In the lab, HGaO2 (Pnma) shows a volume of 8.22 Å³/atom (293 K, diffraction). Calculations on HGaO<sub>2</sub> (space group R3m) with Hartree-Fock yield a mean atomic volume of 9.2 Å3/atom.